| Formula | Symmetry | Theory | J_s [T] | P(E_F) [%] | experiment |
|---|---|---|---|---|---|
| NaCa2RuO6 | P21/c | r²SCAN | 0.095 | 100 | - |
| C15 HfFe2 | Fd-3m | r²SCAN | 0.99 | -5 | net moment 1.12 μB/atom (at 4.2 K) |
| EuBrCl2 | Pm | r2SCAN+rVV10 | 0.67 | 98 | - |
| Pa2TlCl8 | P-1, triclinic | r2SCAN+rVV10 | 0.12 | 100 | - |